Computed values

formula; symmetry; system; theory; cell volume per atom [A^3/atom]; experiment
HgCuK2I5; #42; -; GGA-PBEsol; 41.4; -
In2Pt; #225; -; PET-OMAD-S (machine-learned potential); 21.6; volume 21.37 Å³/atom (diffraction)
ScTeCl; #59; -; vdW-DF3-opt2; 28.1; -
Co2Mn2As3S; #6; -; GGA-PBE; 13.5; -
ordered Ge0.5Si0.5C; #115; -; GGA-PBE; 11.3; -
Ga2SbP; P-4m2; -; r²SCAN+D4; 24.0; -
Nb6Mg3O9F2; #164; -; r²SCAN; 12.1; -
NaFeMo2O8; C2/m; -; r²SCAN+U; 14.5; -
NbLi4Se2Br3; #187; -; HSE06+D3; 17.5; -
FeScRu2O8; P2/c; -; r²SCAN+U; 10.7; -
YVO4; P4/nbm; no spin; GGA-PBE; 12.0; YVO4 (I41/amd): volume 13.28 Å³/atom (diffraction)
CdIBr; #156; -; r²SCAN+D4; 32.9; -